formula  space group  functional  result  experiment
Fr2NaTlF6  Fm-3m  r2SCAN  modulus of rigidity (G) 19.3 GPa; Young's modulus 49.5 GPa; Poisson's ratio 0.28; volumetric mass density 6.94 g/cm3; K 37.9 GPa; universal anisotropy 0.05  -
Ba4P2O  Cmce  HSE06 + spin-orbit coupling  intrinsic thermopower at 900 K -526 uV/K  -
TiPd$_5$Zn$_4$  P4/mmm, no. 123  r2SCAN  main component V$_{zz}$ of the EFG tensor at Ti 0.29 ×10²¹ V/m²; asymmetry parameter of the electric field gradient at Ti 0.00; magnitude of e²qQ/h at the Ti site 1.72 MHz; highest pure quadrupole resonance frequency of titanium 0.368 MHz  -
Rb$_2$CdZn$_2$S$_4$  C2/m, no. 12  r2SCAN+D4  electron effective mass m* 0.27 m_e  -
Sn$_2$TaS$_3$Te$_3$  P3m1, no. 156  r2SCAN+rVV10  average DOS within approximately ±0.2 eV of the Fermi level 0.537 states/eV per atom  -
LiBaCoH$_6$  F$\bar{4}$3m, no. 216  PBEsol  formation enthalpy -0.41 eV per atom  -
C$_{22}$H$_{22}$N$_4$  P$\bar{1}$, no. 2  r2SCAN + spin-orbit coupling  valence-band spin splitting 0.00 meV; valence-band spin-splitting coefficient α 0.00 eV Å; spin splitting of the conduction band 0.00 meV; k-linear conduction-band spin-splitting coefficient 0.00 eV Å  -
GeS$_2$  P4$_2$/nmc, no. 137  LDA  volume per atom 20.8 Å3/atom  GeS2 (I-42d): volume = 22.88 Å³/atom (diffraction)